Calculated properties

1. Ba0.5Sr0.5ZrO3/BaSn0.25Ti0.75O3 on PbZr0.5Sn0.5O3(001): a dielectric-dependent hybrid+SOC valence band step from the second layer to the first layer -0.557 eV, calculated energy gap of the first layer 5.530 eV, calculated energy gap of the second layer 3.373 eV
2. film of tetragonal TiAl3(112) on monoclinic YNbO4(010), lattice match 2: r²SCAN+rVV10 (remark: this method failed a lab check: work of separation) work of separation per unit area 1.26 J/m2
3. Ir (iridium): r2SCAN meta-GGA B0 380 GPa; vs expt.: bulk modulus 371 GPa (polycrystal, 298 K)
4. TaAu5 (space group C2/m): DFT (PBEsol) lowest optical phonon frequency at Γ (imaginary shown as negative) 42.86 cm^-1
5. BeOsSi (space group I4mm): r2SCAN meta-GGA electron effective mass m* 0.52 m_e
6. In4AlP4As (space group Imm2): HSE06 hybrid DFT calculated Eg^dir 1.530 eV
7. C10H16N4O2 (space group P-1): HSE06 hybrid DFT calculated lowest direct bandgap 5.35 eV, calculated electronic band gap Eg with SOC included 5.33 eV
8. VCrIr2 (space group P4/mmm): r2SCAN meta-GGA B0 266 GPa
9. hexagonal lithium peroxide (space group P6_3/mmc), (10-11) face, outermost layer half a plane of Li, subsurface Li and O, from the bulk band edges: HSE06 hybrid DFT valence band maximum below the vacuum level 4.45 eV
10. Ti3Al5 (space group P4/mmm): DFT-LDA (remark: doubtful: it includes the strain energy of another functional's geometry) E_form -0.31 eV/atom
11. KCaH3 (space group Pnma): r2SCAN meta-GGA E_form -0.49 eV/atom
12. SrCo6As4 (space group P-6m2): r2SCAN meta-GGA maximum sphere-projected spin moment 1.24 Bohr magnetons
13. BaSm2PtO5 (space group P4/mbm), Zr substituting for Sm (Zr_Sm): r²SCAN with HSE06 band edges zero-phonon energy for hole capture at a centre of charge 0 2.62 eV, reorganization energy for hole capture by the q = 0 defect 1.18 eV, average phonon energy ⟨ħω⟩ for hole trapping at a defect of charge 0 66 meV, lower bound on the HR factor for hole capture at charge 0 18.0, classical barrier for nonradiative hole capture in charge state 0 0.44 eV, vertical emission energy for radiative hole capture by the 0 state 1.44 eV
14. In7AlSb8 (space group Pmm2): vdW-DF-cx calculated band gap 0.00 eV
15. Nb2MoReSe8 (space group P3m1), -2% biaxial strain parallel to (0001): rev-vdW-DF2 near-Fermi-level density of states (DOS, window half-width ≈ 0.4 eV) 0.558 states/eV per atom
16. Pt2AuLi3 (space group P4/mmm), at 3 GPa: CHGNet 0.3.0 (machine-learned potential) (remark: without LO-TO splitting) highest optical phonon frequency at Γ 407 cm^-1
17. Cs2CdGeTe4 (space group I-42m), (100) surface, 18.0 Å film: HISS+SOC valence band maximum below the vacuum level 5.59 eV
18. AgGa5Te8 (space group C2): HSE06+SOC intrinsic conductivity normalised by the scattering time τ along the axis of highest σ at room temperature 2e-05 ×10¹⁸ per Ω m s, intrinsic conductivity normalised by the scattering time τ along the axis of highest σ at 600 K 0.014 ×10¹⁸ per Ω m s, intrinsic conductivity normalised by the scattering time τ along the axis of highest σ at 900 K 0.17 ×10¹⁸ per Ω m s, electrical conductivity divided by relaxation time (undoped, second-best conducting axis, 300 K) 1.4e-05 ×10¹⁸ per Ω m s, electrical conductivity divided by relaxation time (undoped, second-best conducting axis, 600 K) 0.010 ×10¹⁸ per Ω m s, electrical conductivity divided by relaxation time (undoped, second-best conducting axis, 900 K) 0.13 ×10¹⁸ per Ω m s
19. Rb6NiSi2O8 (space group P-1): r²SCAN+U net magnetization 0.00 μB/atom
20. CuGa3As2Se2 (space group P-4m2), missing Cu atom (V_Cu), at the allowed chemical potentials that minimize its formation energy: r²SCAN with HSE06 band edges energy of defect formation with the Fermi level at the gap centre 0.16 eV
21. Sc6AuZn5 (space group Cmmm): r2SCAN meta-GGA resistivity × MFP, worst axis 23.2 ×10⁻¹⁶ Ω m²
22. CsCdVBr6 (space group C2): r²SCAN+U+rVV10 hole mass along the b-axis 11 m_e, hole mass 7° off the a-axis 30 m_e
23. Sc11Nb3O24 (space group P1), electrons: HSE06+SOC (remark: The electrons are so heavy that they may hop rather than move in bands, which the calculation assumes) Seebeck coefficient at room temperature and a carrier concentration of 1e+18 cm⁻³ -704 μV K⁻¹, Seebeck coefficient at room temperature and a carrier concentration of 1e+19 cm⁻³ -506 μV K⁻¹, Seebeck coefficient at room temperature and a carrier concentration of 1e+20 cm⁻³ -309 μV K⁻¹, Seebeck coefficient at room temperature and a carrier concentration of 1e+21 cm⁻³ -117 μV K⁻¹
24. MgCo2O4 (space group Pnma), (201) surface, no spin: r2SCAN meta-GGA surface energy per unit area 2.42 J/m2
25. Mg8Si3Ge (space group Pm-3m): r2SCAN meta-GGA E_form -0.24 eV/atom
26. Ba2VS3F2 (space group Pnma): r2SCAN meta-GGA Ba root mean square displacement (1D RMSD) at 0 K 0.039 Å, V root mean square displacement (1D RMSD) at 0 K 0.046 Å, S root mean square displacement (1D RMSD) at 0 K 0.058 Å, F root mean square displacement (1D RMSD) at 0 K 0.066 Å
27. Cs2Ag2TiS4 (space group P42/mcm), on the r2SCAN+rVV10 structure: mTASK calculated band gap 2.39 eV; vs expt.: band gap 2.44 eV (optical absorption)
28. AuAlS2 (space group R-3m): r2SCAN meta-GGA lowest optical phonon frequency at Γ (imaginary shown as negative) 91.91 cm^-1, orientation-averaged phonon thermal conductivity at room temperature 18.62 W m⁻¹ K⁻¹, lattice thermal conductivity perpendicular to the c axis at room temperature 15.02 W m⁻¹ K⁻¹, lattice thermal conductivity in the c direction at room temperature 25.83 W m⁻¹ K⁻¹, isotopically pure lattice thermal conductivity κ_pure at room temperature, averaged over x, y and z 18.69 W m⁻¹ K⁻¹
29. rhombohedral SrZrN2(10-14)/monoclinic ScTaO4(010) heterointerface: r²SCAN+rVV10 with HSE06 band edges valence band step from the substrate to the film 2.65 eV, conduction band step from the substrate to the film -2.00 eV
30. Pd3HgH (space group Pm-3m): r2SCAN meta-GGA number of electrons in occupied 4d states per Pd atom 9.5, centre of gravity of the occupied Pd 4d states with respect to the Fermi energy -2.22 eV, number of electrons in occupied 5d states per Hg atom 9.9, centre of gravity of the occupied Hg 5d states with respect to the Fermi energy -7.15 eV, number of electrons in occupied 1s states per H atom 1.1, centre of gravity of the occupied H 1s states with respect to the Fermi energy -6.95 eV
31. Ba2MgB6O12 (space group R-3): r2SCAN meta-GGA barium phonon band centre 100 cm^-1, magnesium phonon band centre 298 cm^-1, boron phonon band centre 910 cm^-1, oxygen phonon band centre 524 cm^-1
32. Y7Al (space group Fm-3m): r2SCAN meta-GGA lightness in the CIE L*a*b* color space 80, CIELAB a* 1, color parameter b* 8, C* (CIELAB color) 8